With r²SCAN+rVV10, we obtain for InSnBr3 in R3c a maximum electromechanical coupling coefficient k_t² of 4.9 % and a maximum longitudinal piezoelectric stress coefficient of 0.46 C/m².
Calculations on NbC<sub>2</sub> (niobium dicarbide) in No. 191 with DFT-PBEsol yield a basal-plane ρλ of 4.368 10⁻¹⁶ Ω m² and a ρλ figure of merit for c-axis transport of 4.020 10⁻¹⁶ Ω m².
Calculations on Tl3SbS4 in I-43m with DFT-r2SCAN yield a net magnetic moment μ of 0.00 μB/atom.
Calculations on La<sub>3</sub>AlO<sub>6</sub> in No. 36 with DFT-r2SCAN yield a mass per unit volume of 5.76 g/cm³, an energy relative to the most stable decomposition products of 22 meV/atom and an atomization energy per atom of 6.87 eV/atom.
Calculations on NpIr2Si2 in I4/mmm with DFT-PBE yield a maximum magnetic moment on an individual atom of 3.53 Bohr magnetons, a saturation magnetic polarisation J<sub>s</sub> of 0.00 T, a magnitude of the spin polarisation of the Fermi-level density of states of 0.0 % and an E(lowest non-FM order) − E(FM) of -18 meV per magnetic atom.
With DFT-PBE, we obtain for CsMn<sub>2</sub>P<sub>2</sub> in No. 139 a mass per unit volume of 4.70 g/cm³, an energy relative to the most stable decomposition products of 18 meV/atom, an atomization energy per atom of 3.59 eV/atom and a D(E<sub>F</sub>) of 0.62 per eV per atom.
Calculations on TaTe<sub>4</sub> (tantalum tetratelluride) in No. 130 with r²SCAN+rVV10 yield a V/N of 29.6 Å³/atom. As measured, TaTe4 (P4cc) has a volume of 28.89 Å³/atom (diffraction).
Calculations on Ba<sub>2</sub>ZnSi<sub>3</sub> in No. 44 with r²SCAN+rVV10 yield a V/N of 25.6 Å³/atom.
Calculations on NbVNi2B2 in Pmn21 with DFT-r2SCAN yield a mass per unit volume of 7.67 g/cm³, an atomization energy per atom of 6.05 eV/atom and a D(E<sub>F</sub>) of 0.15 per eV per atom.
Calculations on HfV2S4 in P2/m with DFT-r2SCAN yield a mass per unit volume of 5.29 g/cm³, an energy relative to the most stable decomposition products of -4 meV/atom, an atomization energy per atom of 5.46 eV/atom and a D(E<sub>F</sub>) of 0.05 per eV per atom.
Calculations on TiO(SeO4) in Pnma with r²SCAN with independent particles and HSE06's gap, at 589 nm yield a birefringence at 589 nm (if below the direct band gap) of 0.201 and a refractive index at 589 nm (for photon energies below the direct gap) of 1.96.
With DFT-r2SCAN, we obtain for CaMg<sub>2</sub>Ga<sub>2</sub>N<sub>4</sub> in No. 8 a mass per unit volume of 4.20 g/cm³, an energy relative to the most stable decomposition products of 14 meV/atom and an atomization energy per atom of 4.20 eV/atom.
Calculations on 3R-copper aluminum dioxide with DFT-HSE06 yield a computed energy gap of 3.52 eV.
Calculations on CrSbO<sub>3</sub> in No. 148 (double counting: following, kelvin: 600) with PBEsol+DMFT at 600 K yield a proportion of states on the magnetic ions at the poorer edge of the DMFT band gap, defined as 0 if the gap is absent or set by a broad band of 70 % and a site-averaged persistent magnetic moment μ_Cr in DMFT of 2.9 Bohr magnetons.
Calculations on RbGeI<sub>3</sub> (rubidium germanium triiodide) in No. 9 with r²SCAN+rVV10 yield a lowest optical phonon frequency at Γ of 28 cm-1, a highest Γ-point phonon frequency including LO–TO splitting of 173 cm-1 and a mean infrared-active phonon frequency of 74 cm-1.
Calculations on NiTcO<sub>3</sub> in No. 161 with DFT-r2SCAN yield a maximum magnetic moment on an individual atom of 1.56 Bohr magnetons, a saturation magnetic polarisation J<sub>s</sub> of 0.00 T and an E(lowest non-FM order) − E(FM) of -133 meV per magnetic atom.
Calculations on MgCN<sub>2</sub> (magnesium carbodiimide) in No. 166 (ε<sub>biax</sub> = +2.4% in the (0001) plane, all other strains zero) with DFT-PBEsol yield a m<sub>h</sub>* (harmonic average over directions) of 1.222 m₀, a strain energy of 6.593 meV/atom and a mean in-plane normal stress in the tension-positive convention of 4.141 GPa.
With r²SCAN+U+rVV10, we obtain for dittmarite-type KMnPO<sub>4</sub>·H<sub>2</sub>O a computed smallest valence-to-conduction band separation at the same k-point of 4.08 eV.
With DFT-r2SCAN, we obtain for Mn<sub>3</sub>FeS<sub>4</sub> in No. 121 a maximum magnetic moment on an individual atom of 4.10 Bohr magnetons, a saturation magnetic polarisation J<sub>s</sub> of 0.07 T and an E(lowest non-FM order) − E(FM) of -217 meV per magnetic atom.
With r²SCAN+rVV10, we obtain for K2Ta3Re3Se6 in P-6 a computed energy gap of 0.66 eV.
Calculations on HfVWC<sub>2</sub> in No. 160 with DFT-PBEsol yield a V/N of 11.8 Å³/atom.
With PBEsol, for the best-conducting or the mean polarisation, we obtain for LuCo<sub>2</sub>Si<sub>2</sub> in No. 139 (wavelength: 633, thickness: 10) (remark: above a zero of ε1 at 1.89 eV that is too damped to count) a lowest plasmon energy ħω_p (highest-conductivity or averaged polarization) of 17.39 eV.
Calculations on InAl<sub>2</sub>As<sub>3</sub> in No. 44 with DFT-PBEsol yield a min. optical phonon freq. at Γ (imag. as negative) of 64.94 cm-1, a lattice thermal conductivity at room temperature, averaged over x, y and z of 20.26 W m-1 K-1 and a Tr(κ<sub>L</sub>)/3 at room temperature with zero isotopic mass variance of 20.30 W m-1 K-1.
With r²SCAN+rVV10, we obtain for TlFeSe2 in C2/m a V/N of 25.9 Å³/atom. In experiments on it, the volume is 25.75 Å³/atom (diffraction).